Simulation summary

Formula, Space group, Case, Theory, Result, observed
intermetallic CsPt₂Bi₂, P6₃/mmc, -, DFT (r2SCAN), magnetic moment 0.0 μB per atom, -
LiSr₂TcO₆ (lithium strontium technetium oxide), I4/m, -, "r2SCAN with independent particles and HSE06's gap, at 589 nm", birefringence at 589 nm (if below the direct band gap) 0.036; real part of the refractive index at 589 nm (provided the direct gap exceeds the photon energy) 2.81, -
half-Heusler titanium cobalt antimonide, -, "(001) biaxial strain, ε_∥ = +2.4%, ε_⊥ = 0", DFT (PBEsol), harmonic mean of the directional hole effective masses 0.750 m_0; E_strained − E_unstrained 20.11 meV per atom; mean in-plane stress (negative in compression) 7.994 GPa, "unstrained TiCoSb (half-Heusler C1b, F-43m): hole mass = 1.9 m_e (single crystal, heavy holes, ARPES)"
L10 iron palladium, -, -, DFT (r2SCAN), crystallographic density D_x 9.84 g/cc; energy relative to competing phases 3 meV per atom; E_coh 4.50 eV/atom; Fermi-level density of states 0.61 per eV per atom, -
zinc-blende SnGe, -, biaxially strained by +3% in the (001) plane, DFT (LDA), DOS near E_F (about ±0.2 eV) 0.087 states/eV per atom, -
Al2 Mg1 Sb2 Se4, P-3m1, -, optB86b-vdW, ΔH_f -0.7 eV/atom, -
Cs₂LiAlAs₂ (cesium lithium aluminum arsenide), Ibam, -, DD-RSH-CAM with spin-orbit coupling, calculated electronic band gap 2.4 eV, -
intermetallic RhPtAl₂, P4/mmm, -, PET-OMat-S (machine-learned potential), ΔH_f -1.0 eV/atom, -